Computed values

Compound  Symmetry  Case  lab value  Method  Remark  Result
monoclinic Hg1 Mg2 Te3  Cc  -  -  r2SCAN+rVV10  -  ratio of bulk to shear moduli (K/G) 3.05; speed of sound (longitudinal) 3.32 km/s; transverse wave speed c$_{T}$ 1.59 km/s; average speed of sound 1.79 km/s; Debye temperature (Θ$_{D}$) 164 K; κ$_{L}$,min 0.35 W/m·K
orthorhombic Cu1 P1 Se1  Pnma  -  -  PBEsol  metallic, and in good metals electrons carry most of the heat; the lattice part leaves out scattering by electrons, so may be too high  lowest q = 0 optical phonon frequency ν$_{opt}$ (minus sign if imaginary) 45.15 cm⁻¹; direction-averaged lattice contribution to the thermal conductivity at room temperature 6.704 W/m·K; average lattice thermal conductivity of the isotopically pure crystal at room temperature 6.806 W/m·K
orthorhombic Sc3 Si1 Te2  Immm  -  -  rev-vdW-DF2  -  cell volume per atom 23.7 A^3/atom
monoclinic Co4 Mn1 S8  C2/m  -  -  r2SCAN  -  elastic constant C$_{46}$ -9.3 GPa
SrCoGa6  P4/mmm  -  -  r2SCAN  -  450 nm reflectance 55 %; 550 nm reflectance 54 %; 633 nm reflectance 52 %; 650 nm reflectance 52 %
hexagonal As1 Ni1 Zr1  P6$_{3}$/mmc  -  -  r2SCAN  -  ε$_{1}$ at 633 nm 5.9; imaginary permittivity ε″ at 633 nm 16
hexagonal gold cyanide (AuCN)  P6mm  -  a = 3.4, c = 5.09 Å (hexagonal)  r2SCAN+D3(BJ)  doubtful  c 5.073 Å
monoclinic gallium(II) selenide (GaSe)  C2/m  sulfur at the selenium position, 4i site at (0.34, 0, 0.32), under the growth conditions most favorable for the defect  -  r2SCAN+rVV10 with HSE06 band edges  -  energy of defect formation with the Fermi level at the gap centre 0.09 eV
NbCrCo  Imma  at 12 GPa  -  PBEsol  -  lowest q = 0 optical phonon frequency ν$_{opt}$ (minus sign if imaginary) 133.3 cm⁻¹
triclinic Mn2 Pd6 Sn1  P-1  -  -  r2SCAN  -  ħω_p 4.05 eV; rms electron group velocity at E$_{F}$ 5.23 ×10⁵ m/s; interconnect figure of merit ρλ 16.5 ×10⁻¹⁶ Ω m²; ħω_p,min 3.77 eV; largest principal plasma frequency 4.53 eV; product of bulk resistivity and mean free path (ρ$_{0λ}$) along the optimal axis 13.5 ×10⁻¹⁶ Ω m²
Sr2ZrGeO6  Fm-3m  -  -  r2SCAN  -  elastic constant C$_{11}$ 334 GPa; elastic constant C$_{12}$ 109 GPa; elastic constant C$_{44}$ 106 GPa
hexagonal In3 Ni1 Pd2 Y3  P-62m  -  -  r2SCAN  -  average interband contribution to Im(ε) in the 800–2500 nm range 27
monoclinic Mo1 S4 W1  Pm  -  Mo1 S4 W1 (alloy, P63/mmc): band gap 1.4 eV (photoluminescence at ambient conditions)  HSE06+D3  -  computed electronic band gap 1.27 eV
Y6Se2S3  R-3m  -  -  r2SCAN  -  spontaneous magnetization 0.047 T; spin polarization at the Fermi level -17 %
tetragonal Au1 Ga1  I4$_{1}$/amd  -  Au1 Ga1 (B31, Pnma): band gap 0 eV (a metal, no gap)  HSE06  -  computed electronic band gap 0.00 eV
RbKIn2PbSn  Imm2  -  -  r2SCAN  -  density ρ 5.305 g cm⁻³; mean nearest-neighbour distance 3.256 Å; unit-cell parameter a 6.960 Å; lattice parameter b 6.962 Å; c 17.57 Å; average distance between Rb and its 9 nearest neighbours 3.808 Å
rhombohedral C2 O6 Sc7  R-3m  -  -  r2SCAN  -  magnetic moment 0.00 μB/atom
KTlTe  Pnma  -  -  r2SCAN+rVV10  -  E$_{form}$ -0.77 eV atom⁻¹
monoclinic O9 P2 Ti2  C2/m  -  -  r2SCAN  -  E$_{form}$ -2.85 eV atom⁻¹
monoclinic Ge2 O6 Sn1 Zn1  C2/c  300 K  -  r2SCAN  -  cutoff frequency for 50% of the phonon heat transport in 100 nm grains 81 cm⁻¹; cutoff frequency for 90% of the phonon heat transport in 100 nm grains 352 cm⁻¹
triclinic Pt7 Rh4 W1  P-1  -  -  r2SCAN  -  E$_{form}$ -0.13 eV atom⁻¹
VFe6Co  P4/mmm  -  -  r2SCAN with spin–orbit coupling  -  net spin magnetization 1.86 T
wurtzite ZnTe  P63mc  -  ZnTe (phase not stated): hole mass 0.6 m_e (directional geometric average mass)  AM05  -  reciprocal of the direction-averaged inverse hole effective mass 0.231 m_e
L12 Fe$_{3}$Ga  Pm-3m  -  Fe3Ga (Fm-3m): ordered moment 1.5 μB (for Fe, 298 K, site A)  PBEsol  -  density of states N(E) averaged over approximately E$_{F}$ ± 0.2 eV 0.559 states/eV per atom; Fermi velocity averaged over the Fermi surface 2.646 10⁵ m/s; spin polarization near the Fermi level -4.55 %; max. atomic spin moment m$_{s}$ 2.305 Bohr magnetons; E$_{MAE}$ (easy axis > 0) 0.000 meV atom⁻¹; MAE density (easy axis if positive) 0.000 MJ/m³
monoclinic Br3 Ge1 H3 S1  Pc  -  -  r2SCAN+rVV10  -  effective mass of holes at 16° to the a-axis 0.17 m_e; hole effective mass at 16° from the normal to the ab plane 0.22 m_e; b-axis hole mass m$_{h}$,b 0.29 m_e
rhombohedral As2 Mg1 Te4  R-3m  -  -  r2SCAN+rVV10  -  electric field gradient V$_{zz}$ at Mg -0.22 ×10²¹ V/m²; η$_{Q}$(Mg) 0.00; modulus of the magnesium nuclear quadrupole coupling e²Qq/h 1.07 MHz; highest-frequency Mg NQR line 0.322 MHz; electric field gradient V$_{zz}$ at As 0.31 ×10²¹ V/m²; η$_{Q}$(As) 0.00
Y2Ni17  R-3m  -  -  r2SCAN  -  (ρλ)_max (worst transport axis) 14.9 ×10⁻¹⁶ Ω m²; spin polarisation of the current 51 %
α-bismuth  -  [1-100] axis strained uniaxially by -1.5%  unstrained Bi (rhombohedral (A7), R-3m): highest zone-centre phonon 98 cm⁻¹ (Raman)  HSE12s  without LO-TO splitting  maximum zone-center phonon frequency (no LO-TO splitting) 119 cm⁻¹
BiSnTe3  P-31m  (0001) surface  -  r2SCAN+rVV10  -  VBM depth below vacuum 5.14 eV
Zr6RhSn2  P-62m  -  -  r2SCAN  -  closest Zr–Rh contact distance 2.67 Å; closest Zr–Sn contact distance 3.02 Å
W2SeS3  Pm  Se on W's site, site 1a at 0 0 0  -  r2SCAN+rVV10 with HSE06 band edges  -  zero-phonon energy for electron capture at a centre of charge 0 0.77 eV; Franck–Condon shift for electron capture at charge 0 0.03 eV; PL peak position for radiative electron capture by the 0 charge state 0.74 eV; 300 K emission peak width (FWHM) for capture of a CBM electron by the 0 charge state 0.10 eV
tetragonal Ga2 Pt9 V1  P4/mmm  -  -  r2SCAN  -  V-projected spin moment magnitude from a calculation with spin-orbit coupling 1.29 Bohr magnetons; total spin magnetic moment with spin-orbit coupling 0.79 μB per formula unit